DFT results

We ran r2SCAN on Ti4Nb2Mn in C2/m and found that its volume is 16.4 Å³ per atom.
We ran r2SCAN on AuCaGaIn in Cmc2₁ and found that its volume is 21.6 Å³ per atom.
When MnNbO₆Zn₂ in P1 is calculated with r2SCAN+U, the volume is 10.8 Å³ per atom.
When ScNaS2O8 in C2/m is calculated with PBEsol, the volume is 13.3 Å³ per atom.
In experiments on HfRh (Pm-3m), the volume is 16.80 Å³/atom (diffraction). We ran r2SCAN on B2 HfRh and found that its volume is 17.2 Å³ per atom.
When AlGa₄Zn₃ in R-3m is calculated with PBEsol, the volume is 16.1 Å³ per atom.
When SrFe2O5 in C2/c is calculated with r2SCAN+U, the volume is 12.4 Å³ per atom.
In the lab, unstrained H2KO3PS (Cm) shows a volume of 14.40 Å³/atom (293 K, diffraction). We ran PBEsol on H₂KO₃PS in Cm ((001) biaxial strain, ε = +2%) and found that its volume is 14.6 Å³ per atom.
Experiment gives InSb (F-43m) a volume of 33.98 Å³/atom (diffraction). When indium(III) antimonide (InSb) in R-3m is calculated with r2SCAN, the volume is 28.2 Å³ per atom.
When Ga5Al15O26 in R-3m is calculated with r2SCAN, the volume is 10.9 Å³ per atom.
We ran PBEsol on BeCdGeS3O in P1 and found that its volume is 18.3 Å³ per atom.
We ran r2SCAN on AlB₃Ga₂N₂P₄ in Cm and found that its volume is 13.2 Å³ per atom.